First-principles data

* SrWO4 in P4/nbm, C on O's site, in the growth that favours it most: r2SCAN with HSE06 band edges E<sub>f</sub>(q = +3, E<sub>F</sub> = E<sub>VBM</sub>) -2.86 eV, E<sub>f</sub>(q = +1, E<sub>F</sub> = E<sub>VBM</sub>) 0.89 eV, E<sub>f</sub>(q = 0, E<sub>F</sub> = E<sub>VBM</sub>) 3.47 eV, E<sub>f</sub>(q = -1, E<sub>F</sub> = E<sub>VBM</sub>) 7.61 eV, E<sub>f</sub>(q = -2, E<sub>F</sub> = E<sub>VBM</sub>) 11.81 eV
* VNi<sub>3</sub>Se<sub>3</sub>S in R3m, No. 160: r2SCAN ⟨q<sub>Bader</sub>⟩(Ni) 0.39 e, ⟨q<sub>Bader</sub>⟩(V) 1.32 e, ⟨q<sub>Bader</sub>⟩(Se) -0.58 e, ⟨q<sub>Bader</sub>⟩(S) -0.76 e
* BiScSe<sub>2</sub>Cl<sub>2</sub> in Cm, No. 8: MACE-MPA-0+D3(BJ) (machine-learned potential) K<sub>0</sub> 26 GPa
* beta-Ga<sub>2</sub>O<sub>3</sub>, complex formed by a magnesium dopant on a gallium site and a sulfur dopant on an oxygen site: HSE06 (remark: Mg_Ga–S_O(+5) has rearranged away from the named sites; Mg_Ga–S_O(+5) may not be converged) metastable (5+/4+) level relative to the valence band maximum 2.40 eV, metastable (5+/4+) level's depth below the conduction band minimum 1.78 eV
* Cd<sub>4</sub>TeSe<sub>3</sub> in P-43m, No. 215, (210)-oriented surface, a half-occupied layer of Se termination above Cd, Te (out of TeSe) and Cd, from the bulk band edges: r2SCAN+rVV10 surface electron affinity (EA) 5.43 eV
* B<sub>2</sub>GaAl<sub>2</sub>N<sub>5</sub> in I-4m2, No. 119: revTPSS effective mass of electrons 0.50 m_0
* stibioclaudetite (SbAsO<sub>3</sub>), antisite arsenic on the antimony sublattice, at the chemical potential limit most favorable to the defect: r2SCAN+rVV10 with HSE06 band edges formation energy for E<sub>F</sub> in the middle of the band gap 0.08 eV
* FeSc<sub>3</sub>B<sub>7</sub> in Cmcm, No. 63: r2SCAN Fe local moment 0.21 μB
* Sn<sub>2</sub>CuLu in P4/nmm, No. 129: PET-OMAD-S (machine-learned potential) stiffness matrix element C44 30.70 GPa, Poisson's ratio ν<sub>H</sub> in the Hill approximation 0.278, longitudinal wave velocity of the polycrystalline aggregate 3.513 km s⁻¹, S-wave velocity of the polycrystalline material 1.946 km s⁻¹, Debye temperature derived from elastic moduli 234.7 K
* BiTb<sub>3</sub>Na<sub>4</sub>S<sub>8</sub> in R-3m, No. 166: r2SCAN shifted to the HSE06 gap refractive index perpendicular to the c axis at 589 nm 2.56, c-axis refractive index at 589 nm 2.37
* Cu<sub>2</sub>CsBr<sub>3</sub> in Cmcm, No. 63: r2SCAN+rVV10 density ρ 4.96 g/cm^3
* AlFeSr<sub>2</sub>O<sub>6</sub> in P4/mmm, No. 123: r2SCAN+U total magnetic moment per atom 0.41 Bohr magnetons per atom
* SnPb<sub>4</sub>S<sub>4</sub>Te in I4mm, No. 107, +1% [100] uniaxial strain: PBEsol energy relative to the unstrained structure 0.414 meV per atom, σ<sub>uniaxial</sub> (tensile > 0) 0.500 GPa
* Zn2InAsN4 in Pc: r2SCAN calculated bandgap energy 1.39 eV
* Al<sub>2</sub>GaV<sub>2</sub> in C2/c, No. 15: r2SCAN Drude plasma frequency 1.58 eV, rms band velocity at the Fermi level 1.86 ×10⁵ m/s, ρ·λ 40.4 ×10⁻¹⁶ Ω m², minimum plasma frequency 1.50 eV, largest intraband plasma frequency 1.73 eV, product of bulk resistivity and mean free path (ρ<sub>0λ</sub>) along the optimal axis 36.1 ×10⁻¹⁶ Ω m²
* C<sub>12</sub>H<sub>32</sub>Br<sub>2</sub>CoO<sub>10</sub> in P-1, No. 2: r2SCAN+rVV10 number of 3d electrons per cobalt atom in filled states 7.3, occupied Co 3d band centre relative to the VBM -1.76 eV, number of 1s electrons per hydrogen atom in filled states 0.6, occupied H 1s band centre relative to the VBM -6.47 eV, number of 2p electrons per carbon atom in filled states 2.7, occupied C 2p band centre relative to the VBM -6.51 eV
* Ca<sub>2</sub>TeSe in R-3m, No. 166: r2SCAN+rVV10 mean atomic volume 28.8 A^3/atom
* AgPd<sub>8</sub>Ni<sub>2</sub> in C2/m, No. 12: r2SCAN magnetization 0.32 T, spin polarization ratio at the Fermi level -50 %
* Bi<sub>2</sub>Rb<sub>3</sub>SbF<sub>12</sub> in Pna2<sub>1</sub>, No. 33: r2SCAN ΔH<sub>f</sub> -2.74 eV/atom
* La<sub>2</sub>BC<sub>2</sub> in I4/mmm, No. 139: r2SCAN wavelength of the reflectance dip 560 nm, R<sub>min</sub> at the reflectivity dip 18 %
* MoNaAs in R-3, No. 148: r2SCAN+rVV10 ΔH<sub>f</sub> -0.36 eV/atom
* NbIr in P4/mmm, -1.6% biaxial strain in the (110) plane: PET-OMAD-S (machine-learned potential) mean atomic volume 15.4 A^3/atom; vs measured: unstrained NbIr (P4/mmm): volume 15.68 Å³/atom (diffraction)
* LuAcNa<sub>2</sub>Se<sub>4</sub> in P2/m, No. 10: HSE06 ΔH<sub>f</sub> -1.87 eV/atom
* W5B2S in I4/mcm: r2SCAN total magnetic moment per atom 0.00 Bohr magnetons per atom